Calculated properties

Sc2CO (R-3m)
functional: r2SCAN
formation enthalpy: -2.13 eV per atom

AcRePO (P4/nmm, #129)
functional: r2SCAN
Drude plasma energy ħΩ_p: 3.66 eV
square root of the mean-square Fermi velocity: 5.38 ×10⁵ m/s
ρ·λ: 20.3 ×10⁻¹⁶ Ω m²
smallest principal plasma frequency: 0.28 eV
plasma frequency along the direction where it is highest: 4.47 eV
product of bulk resistivity and mean free path (ρ0λ) along the optimal axis: 13.6 ×10⁻¹⁶ Ω m²

ZrP2O6F2 (P-3m1, #164), electron carriers
functional: r2SCAN + spin-orbit coupling
thermoelectric power at 600 K and a carrier density of 1e+18 cm⁻³: -654 uV/K
thermoelectric power at 600 K and a carrier density of 1e+19 cm⁻³: -456 uV/K
thermoelectric power at 600 K and a carrier density of 1e+20 cm⁻³: -260 uV/K
thermoelectric power at 600 K and a carrier density of 1e+21 cm⁻³: -85 uV/K

La2CuAl (Pmm2, #25)
functional: PBEsol
B0: 52 GPa

MnCoAs2 (Pnnm, #58)
functional: r2SCAN
Mn 3d PDOS at EF (states/eV/Mn atom): 0.26
Co 3d PDOS at EF (states/eV/Co atom): 0.39
As 4s PDOS at EF (states/eV/As atom): 0.044
As 4p PDOS at EF (states/eV/As atom): 0.29

CaTl3 (Pm-3m)
functional: r2SCAN
ε″ (interband, 0.5 eV): 131
ε″ (interband, 0.75 eV): 54
ε″ (interband, 1 eV): 34
ε″ (interband, 1.25 eV): 25
ε″ (interband, 1.5 eV): 16
ε″ (interband, 2 eV): 6.4

Rh5PtAl6 (Cmmm, #65)
functional: r2SCAN
mean atomic volume: 13.4 Å³ per atom

Zn2SiSe4 (I-42m, #121), at a temperature of 600 K
functional: r2SCAN
force from third-order IFCs as % of that from second-order IFCs at classical thermal displacements: 24
percentage contribution of four-phonon processes to the scattering of heat-carrying phonons: 17
wave-like tunneling share of κL in percent: 3

TiP2S6 (Fdd2, #43)
functional: r2SCANh
mean atomic volume: 26.2 Å³ per atom
experiment: volume = 24.13 Å³/atom (diffraction)

filled skutterudite PrOs4As12
functional: r2SCAN
occupied As 4p band centre relative to EF: -3.28 eV

La0.5Bi0.5AlO3/LaAl0.75Lu0.25O3, strained to LaAl0.75Lu0.25O3 (001)
functional: a dielectric-dependent hybrid + spin-orbit coupling
computed Eg(first layer): 4.585 eV
computed Eg(second layer): 5.942 eV

YOCl (yttrium oxychloride) (Pmmn, #59)
functional: HSE06+BSE
binding energy of the first direct exciton: 1.071 eV
EX (lowest bright state): 5.758 eV
real part of the complex refractive index at 589 nm with excitonic effects: 1.854

Cs2YbCl4 (I4/mmm)
functional: r2SCAN+rVV10
elongation of the Wulff shape: 1

KCd2P3O10 (P2_1/m, #11)
functional: r2SCAN
average QTAIM atomic volume of K: 19.6 Å3
average QTAIM atomic volume of Cd: 14.4 Å3
average QTAIM atomic volume of P: 2.9 Å3
average QTAIM atomic volume of O: 15.2 Å3

Na2PbTeO6 (Pnn2, #34)
functional: r2SCAN
hole effective mass along [001]: 2.3 m₀
hole effective mass along the b axis: 6.2 m₀
hole effective mass along a: 14 m₀

Cu4NiCd (P4/mmm)
functional: r2SCAN
D(E) averaged from about 0.2 eV below to about 0.2 eV above EF: 0.331 states/eV per atom